| crystal | symmetry | system | functional | result | expt. |
|---|---|---|---|---|---|
| AsNaSe₂ | Pbca | lattice parameters and atomic positions from r2SCAN+rVV10 | LC-ωPBE | calculated least direct gap 5.89 eV | AsNaSe2 (Pc): optical gap = 1.87 eV (roughly, from a Tauc plot that assumes a direct gap, at room temperature, by diffuse reflectance, on a powder) |
| BaMgBr4 | I41/a | - | HSE06 hybrid DFT | calculated least direct gap 5.52 eV; calculated band gap with spin-orbit coupling 5.44 eV | - |
| BaBi₂Ca₂ | P3̄m1 | - | r²SCAN+rVV10 | calculated least direct gap 1.75 eV; calculated band gap with spin-orbit coupling 1.03 eV | - |
| BaRu2Xe5F22 | Fmmm | - | HSE06 hybrid DFT | calculated least direct gap 3.38 eV | - |
| ilmenite NaSbO3 | R-3 | - | HSE06 hybrid DFT | calculated least direct gap 4.93 eV | band gap = 3.6 eV (ilmenite) |
| half-Heusler titanium cobalt antimonide | F4̄3m | - | HSE06, corrected for spin-orbit coupling | calculated least direct gap 2.42 eV | - |
| CsKNbSSe₂ | C2/m | - | r²SCAN+rVV10 | calculated least direct gap 1.31 eV | - |
| In2GeS | I-42d | - | HSE06 hybrid DFT | calculated least direct gap 0.59 eV; density 4.98 g/cm³; energy above competing phases 37 meV/atom | - |
| Co₂NbSb₂Y | Pmn2₁ | - | r2SCAN meta-GGA | calculated least direct gap 1.12 eV; calculated band gap with spin-orbit coupling 0.98 eV | - |
| Ni3(AsO4)2 | Cmce | - | HSE06 hybrid DFT | calculated least direct gap 4.28 eV | - |
| Li2Sn3O7 | Pnma | - | HSE06 hybrid DFT | calculated least direct gap 3.88 eV | - |
| NaBrO₃ (sodium bromate) | P2₁3 | - | optB86b-vdW | calculated least direct gap 4.42 eV | - |
| CoK₂NpO₆ | I4/mmm | - | HSE06 hybrid DFT | calculated least direct gap 2.24 eV; calculated band gap with spin-orbit coupling 2.16 eV | - |
| NaTl2PaSe4 | P2/m | - | HSE06 hybrid DFT | calculated least direct gap 1.94 eV; calculated band gap with spin-orbit coupling 1.22 eV; calculated least direct gap with spin-orbit coupling 1.64 eV | - |
| C₄H₇NO₄ (aspartic acid) | P2₁ | - | HSE06 hybrid DFT | calculated least direct gap 6.43 eV; calculated band gap with spin-orbit coupling 6.23 eV | - |
| Ba3GeO | Pnma | - | HSE06 hybrid DFT | calculated least direct gap 0.59 eV; calculated band gap with spin-orbit coupling 0.59 eV | optical gap = 0.58 eV (at an unstated temperature, by diffuse reflectance, on a polycrystal), band gap = 0.58 eV (orthorhombic inverse perovskite, ceramic, 300 K, diffuse reflectance) |